Computed values

CsZnTlCl4 (I4mm) was studied in LDA, where its bulk modulus equals 28 GPa.

Within r²SCAN, Lu₂ZrO₅ (P1̄, no. 2) is found to have a bulk modulus of 167 GPa.

Ti₂MoSn (P4/mmm, no. 123) was studied in HSE06, where its bulk modulus equals 156 GPa.

Within HSE06, RhSi₂ (Fm3̄m, no. 225) is found to have a bulk modulus of 177 GPa.

Within r²SCAN, dipalladium silicide (P6̄2m, no. 189) is found to have a bulk modulus of 192 GPa.

Within r2SCAN+rVV10, BaSb (P-62m) is found to have a bulk modulus of 31 GPa.

Sr₂AgAu₃Ge₄ (P4̄m2, no. 115) was studied in r²SCAN, where its bulk modulus equals 78 GPa.

C15 ZrFe₂ was studied in r²SCAN, where its bulk modulus equals 134 GPa. Experiment gives it a bulk modulus of 129 GPa (polycrystal, sound velocities).

Ca2BiO4 (Fd-3m) was studied in r²SCAN, where its bulk modulus equals 107 GPa.

Within r2SCAN+U, Ag₂MgCoF₆ (P2₁/c, no. 14) is found to have a bulk modulus of 97 GPa.

NbP₂Se₆ (P1, no. 1) was studied in r2SCAN+rVV10, where its bulk modulus equals 20 GPa.

Within r²SCAN, CuCdGaS₃ (C222₁, no. 20) is found to have a bulk modulus of 75 GPa.

Within r²SCAN, Sc6Pb5 (Ibam) is found to have a bulk modulus of 68 GPa.

Within r²SCAN, Na₂TaNbO₄ (Pm, no. 6) is found to have a bulk modulus of 141 GPa.

Within PET-MAD-S 1.6 (machine-learned potential), NbMo₂ (P4/nmm, no. 129) is found to have a bulk modulus of 155 GPa.

La₂Cu₂In (P4/mbm, no. 127) was studied in r²SCAN, where its bulk modulus equals 61 GPa.

Within PET-OMat-S (machine-learned potential), LaYIrPd (F4̄3m, no. 216) is found to have a bulk modulus of 94 GPa.

Within r2SCAN+rVV10, Mg₂ZnO₃ (P3̄m1, no. 164) is found to have a bulk modulus of 178 GPa.

Within r2SCAN+U+rVV10, FeIrBr6 (P-31c) is found to have a bulk modulus of 22 GPa.

Hf₅Ga₂Si₃ (R3̄m, no. 166) was studied in MACE-MPA-0 (machine-learned potential), where its bulk modulus equals 100 GPa.

La2Mg4AgAu (Amm2) was studied in r²SCAN, where its bulk modulus equals 52 GPa.

Ba₂YFeO₆ (Fm3̄m, no. 225) was studied in r2SCAN+U, where its bulk modulus equals 142 GPa.

Within r²SCAN, SrLa₂TiN₄ (Cmcm, no. 63) is found to have a bulk modulus of 101 GPa.

GaSn₄Sb (P6₃mc, no. 186) was studied in r2SCAN+rVV10, where its bulk modulus equals 47 GPa.